Calculated properties

BiTiS2 (P2/c, monoclinic); DFT (r2SCAN); energy above hull 33 meV/atom; cohesive energy 4.31 eV/atom; states at Fermi level 0.56 per eV per atom; unenhanced Sommerfeld coefficient 5.24 mJ/(mol K²); density 6.05 g/cm³; formation energy with spin-orbit coupling -1.096 eV/atom
HfZrIrNi (F-43m, cubic); PBEsol+DMFT; electronic heat capacity coefficient γ 8.124 mJ/(mol K²)
YNbC2 (R-3m, rhombohedral); DFT (r2SCAN); energy above hull 19 meV/atom; cohesive energy 7.00 eV/atom; states at Fermi level 0.15 per eV per atom; unenhanced Sommerfeld coefficient 1.44 mJ/(mol K²); density 6.45 g/cm³
LaPtSb (P6_3/mmc, hexagonal); r2SCAN+rVV10; energy above hull 0.0 meV/atom; cohesive energy 5.71 eV/atom; states at Fermi level 0.24 per eV per atom; unenhanced Sommerfeld coefficient 1.71 mJ/(mol K²); density 10.04 g/cm³; formation energy with spin-orbit coupling -1.300 eV/atom
Ba3Zn2Sn4 (C2/m); DFT (r2SCAN); energy above hull 0.0 meV/atom; cohesive energy 3.12 eV/atom; states at Fermi level 0.24 per eV per atom; unenhanced Sommerfeld coefficient 5.13 mJ/(mol K²); density 5.71 g/cm³; formation energy with spin-orbit coupling -0.666 eV/atom
Mn3Co4Al (I4/mmm, tetragonal); DFT (r2SCAN); vibrational entropy (50 K) 4.8 J/(mol K); vibrational entropy (100 K) 36.8 J/(mol K); vibrational entropy (200 K) 120.8 J/(mol K); vibrational entropy (298 K) 187.2 J/(mol K); vibrational entropy (600 K) 317.6 J/(mol K); vibrational entropy (1000 K) 417.6 J/(mol K)
Pb-substituted NiZn (5 of 10 Zn sites); DFT (r2SCAN) (remark: it fails the test of stability); volume change on forming from the elements -4.85 %; heat of formation 0.0675 eV/atom; energy above competing phases 0.1943 eV/atom
CaPdAl9 (P6_3/mmc, hexagonal); DFT (r2SCAN); energy above hull 40 meV/atom; cohesive energy 3.77 eV/atom; states at Fermi level 0.31 per eV per atom; unenhanced Sommerfeld coefficient 8.0 mJ/(mol K²); density 3.21 g/cm³
InSn2Te4 (I-42d); r2SCAN+rVV10; energy above hull 56 meV/atom; cohesive energy 3.06 eV/atom; states at Fermi level 0.29 per eV per atom; unenhanced Sommerfeld coefficient 4.69 mJ/(mol K²); density 6.06 g/cm³; formation energy with spin-orbit coupling -0.255 eV/atom
YOS (Cmce, orthorhombic); DFT (r2SCAN); isochoric heat capacity (50 K) 10.2 J/(mol K); isochoric heat capacity (100 K) 30.3 J/(mol K); isochoric heat capacity (200 K) 53.4 J/(mol K); isochoric heat capacity (298 K) 63.0 J/(mol K); isochoric heat capacity (600 K) 71.4 J/(mol K); isochoric heat capacity (1000 K) 73.5 J/(mol K)
YAlO3 (Pnma, orthorhombic); r2SCAN, quasi-harmonic to first order, at constant pressure, with the electrons' part, if any; heat capacity at constant pressure at 300 K by r2SCAN 91.5 J/(mol K) [experiment: heat capacity = 91.3 J/(mol K) (298 K, quoted from Aggarwal et al.)]
CaNiOS (Cmc2_1, orthorhombic); PBEsol+DMFT; electronic heat capacity coefficient γ 19.068 mJ/(mol K²)
EuNi2As2 (I4/mmm, tetragonal); DFT (r2SCAN); energy above hull 0.0 meV/atom; cohesive energy 4.24 eV/atom; states at Fermi level 0.59 per eV per atom; unenhanced Sommerfeld coefficient 6.90 mJ/(mol K²); density 8.27 g/cm³
anti-CdI2-type Ti2O; PBEsol+DMFT; electronic heat capacity coefficient γ 2.940 mJ/(mol K²)
YMo2Fe5Co5 (P-1, triclinic); DFT (r2SCAN); energy above hull 181 meV/atom; cohesive energy 4.78 eV/atom; states at Fermi level 0.82 per eV per atom; unenhanced Sommerfeld coefficient 25.1 mJ/(mol K²); density 8.23 g/cm³
Y2Co2Ge2C (C2/m); DFT (r2SCAN); energy above hull 0.0 meV/atom; cohesive energy 5.35 eV/atom; states at Fermi level 0.48 per eV per atom; unenhanced Sommerfeld coefficient 7.91 mJ/(mol K²); density 6.70 g/cm³